{"formula": "trigonal Ag₂IrRh", "sg": "#156", "xc": "PET-OMat-S (machine-learned potential)", "C44 [GPa]": 35.71, "VRH Poisson's ratio": 0.333, "longitudinal sound velocity v_l (polycrystalline) [km/s]": 4.213, "shear sound speed (polycrystalline) [km/s]": 2.109, "Debye temperature (elastic) [K]": 280.5}
{"formula": "WSiC2", "sg": "P-4m2", "xc": "MACE-MPA-0 (machine-learned potential)", "C44 [GPa]": 74.28, "VRH Poisson's ratio": 0.343, "longitudinal sound velocity v_l (polycrystalline) [km/s]": 5.872, "shear sound speed (polycrystalline) [km/s]": 2.869, "Debye temperature (elastic) [K]": 423.9}
{"formula": "zircon-type ScPO4", "sg": "I41/amd", "xc": "PBEsol", "C44 [GPa]": 99.00, "ω_max(Γ) of the simulation cell [cm⁻¹]": 1055, "VRH Poisson's ratio": 0.282, "longitudinal sound velocity v_l (polycrystalline) [km/s]": 8.698, "shear sound speed (polycrystalline) [km/s]": 4.790, "Debye temperature (elastic) [K]": 726.8}
{"formula": "rhombohedral aluminum hydride", "sg": "#167", "xc": "PET-OMAD-S (machine-learned potential)", "C44 [GPa]": 17.27, "VRH Poisson's ratio": 0.221, "longitudinal sound velocity v_l (polycrystalline) [km/s]": 6.482, "shear sound speed (polycrystalline) [km/s]": 3.878, "Debye temperature (elastic) [K]": 637.7}
{"formula": "rutile germanium dioxide", "sg": "#136", "xc": "PET-OMAD-S (machine-learned potential)", "C44 [GPa]": 145.6, "VRH Poisson's ratio": 0.262, "longitudinal sound velocity v_l (polycrystalline) [km/s]": 8.061, "shear sound speed (polycrystalline) [km/s]": 4.577, "Debye temperature (elastic) [K]": 717.4, "experiment": "C44 = 161.5 GPa (rutile structure, 298 K), Poisson's ratio = 0.26 (tetragonal), longitudinal speed of sound = 8.56 km/s (rutile, 293 K, Hill average of single-crystal elastic constants, ultrasonic pulse), transverse speed of sound = 4.902 km/s (rutile, 293 K, Hill average of single-crystal elastic constants, ultrasonic pulse), Debye temperature = 773.3 K (rutile, 293 K, from elastic constants, Hill average of single-crystal elastic constants, ultrasonic pulse)"}
{"formula": "tetragonal niobium phosphide", "sg": "#109", "case": "at 3 GPa", "xc": "PET-OMAD-S (machine-learned potential)", "C44 [GPa]": 94.02, "VRH Poisson's ratio": 0.282, "longitudinal sound velocity v_l (polycrystalline) [km/s]": 6.894, "shear sound speed (polycrystalline) [km/s]": 3.800, "Debye temperature (elastic) [K]": 507.6, "experiment": "NbP (tetragonal non-centrosymmetric, I41md) at ambient pressure: C44 = 109 GPa (single crystal, 77 K, ultrasound pulse-echo)"}
{"formula": "Ag", "sg": "Fm-3m", "xc": "r2SCAN", "C44 [GPa]": 45.21, "directionally averaged bare plasma frequency [eV]": 9.342, "ρ_0λ averaged over transport directions [10⁻¹⁶ Ω m²]": 8.495, "VRH Poisson's ratio": 0.369, "longitudinal sound velocity v_l (polycrystalline) [km/s]": 3.712, "shear sound speed (polycrystalline) [km/s]": 1.689, "experiment": "C44 = 46.1 GPa (A1, single crystal, 298 K, adiabatic), plasma energy = 9.02 eV (Drude fit to optical data), Poisson's ratio = 0.37 (fcc, 298 K), longitudinal speed of sound = 3704 m/s (293 K), transverse speed of sound = 1.59 km/s (polycrystal, 293 K)"}
{"formula": "tetragonal AlCuTi₂", "sg": "#139", "xc": "PBEsol", "C44 [GPa]": 110.5, "directionally averaged bare plasma frequency [eV]": 5.070, "unscreened plasma energy in the basal plane [eV]": 5.471, "ħω_p,c [eV]": 4.152, "ρ_0λ averaged over transport directions [10⁻¹⁶ Ω m²]": 7.147, "ρ_0λ within the basal plane [10⁻¹⁶ Ω m²]": 6.092}